We ran r²SCAN+U on Fe2O3 (#160) and found that its theoretical band gap is 1.9 eV. As measured, Fe2O3 (phase not stated) has a band gap of 2.2 eV (bulk).

We ran DFT (r2SCAN) on ScZn2 (P63/mmc) and found that its theoretical band gap is 0.0 eV.

We ran hybrid DFT (HSE06) on LaAsO4 (I41/a) and found that its theoretical band gap is 6.3 eV.

When the (001) surface of Pd (Fm-3m) (11.7 Å film) is calculated with DFT (PBE), the theoretical band gap is 0.0 eV. Measurements on bulk Pd (Fm-3m) find a band gap of 0 eV (a metal, no gap).

When HgIn2S4 (#82) is calculated with G0W0 with spin-orbit coupling, the theoretical band gap is 2.4 eV. Measurements on HgIn2S4 (spinel, Fd-3m) find a band gap of 2.0 eV.

When HBO2 (#19) is calculated with an optimally tuned hybrid, the theoretical band gap is 10.8 eV.

When GeBi2Te4 (#160) (-1.5% biaxial strain in the (0001) plane) is calculated with optB88-vdW, the theoretical band gap is 0.4 eV. When unstrained GeBi2Te4 (R-3m) is measured, the band gap is 0.2 eV (0 K).

When Na3Ca2Ac3S8 (R-3m) is calculated with DFT (r2SCAN), the theoretical band gap is 3.0 eV.

When CuRu3 (#123) is calculated with DFT (PBEsol), the theoretical band gap is 0.0 eV.

When Na2CoSiO4 (#7) is calculated with DFT (PBE), the theoretical band gap is 1.2 eV.

We ran revPBE on an isolated sheet of O1-NiO2 (#164) (3 layers) and found that its theoretical band gap is 0.9 eV.

We ran DD-r²SCANH with spin-orbit coupling on MgZnSn2O6 (R3) and found that its theoretical band gap is 4.7 eV.

When FeSe (P4/nmm) is calculated with hybrid DFT (HSE06), the theoretical band gap is 1.6 eV.

We ran DFT (PBEsol) on TiO2 (#137) and found that its theoretical band gap is 2.4 eV. In experiments on TiO2 (TiO2(B)), the band gap is 3.0 eV (n-type).

We ran hybrid DFT (HSE06) on HfSeS (#156) and found that its theoretical band gap is 1.4 eV.

When Rb3KNa2P2 (#156) is calculated with hybrid DFT (HSE06), the theoretical band gap is 0.9 eV.

We ran hybrid DFT (HSE06) on K2MgCl4 (#139) and found that its theoretical band gap is 6.3 eV.

When La3LuO4Cl4 (#99) is calculated with hybrid DFT (HSE06), the theoretical band gap is 5.9 eV.

When RbK3O2 (#115) is calculated with DFT (r2SCAN), the theoretical band gap is 2.0 eV.

When BaBF4I (#216) (on the lattice of SrBF4I) is calculated with hybrid DFT (HSE06), the theoretical band gap is 6.3 eV.

We ran HSEsol on Ag2ZnSiS4 (Pc) and found that its theoretical band gap is 2.9 eV. When it is measured, the optical gap is 3.28 eV (at an unstated temperature, by diffuse reflectance spectroscopy).

We ran DFT (PBE) on BaSrPt2As2 (P-3m1) and found that its theoretical band gap is 0.0 eV.

When K2LiInAs2 (#72) is calculated with HSEsol, the theoretical band gap is 1.5 eV.

We ran DFT (PBE) on NbHfCN (P4/mmm) and found that its theoretical band gap is 0.0 eV.

We ran hybrid DFT (HSE06) on AgTaO3 (#148) and found that its theoretical band gap is 4.0 eV.

We ran rev-vdW-DF2 on PbBiO (#11) and found that its theoretical band gap is 0.3 eV.

When rock-salt LaP (Fm-3m) (+1.5% uniaxial strain along [001]) is calculated with LDA (VWN), the theoretical band gap is 0.0 eV.

We ran RPBE+D3 on CaZn2P2 (P-3m1) (-3% uniaxial strain along [0001]) and found that its theoretical band gap is 0.8 eV.

When K6Ba3P4 (#160) is calculated with DFT (PBEsol), the theoretical band gap is 0.9 eV.

We ran HSE06@PBE on InGaP2 (#156) (+2.4% biaxial strain in the (0001) plane, other dimensions held) and found that its theoretical band gap is 1.1 eV. Experimentally, unstrained InGaP2 (alloy, F-43m) has a band gap of 1.9 eV (295 K).

We ran hybrid DFT (HSE06) on vacancy-ordered double perovskite Cs2TeCl6 (#225) and found that its theoretical band gap is 3.4 eV. Experiment gives it an optical gap of 3.15 eV (powder, 300 K, UV-vis absorption).

We ran DFT (r2SCAN) on Pd2TiAl (P63/mmc) and found that its theoretical band gap is 0.0 eV.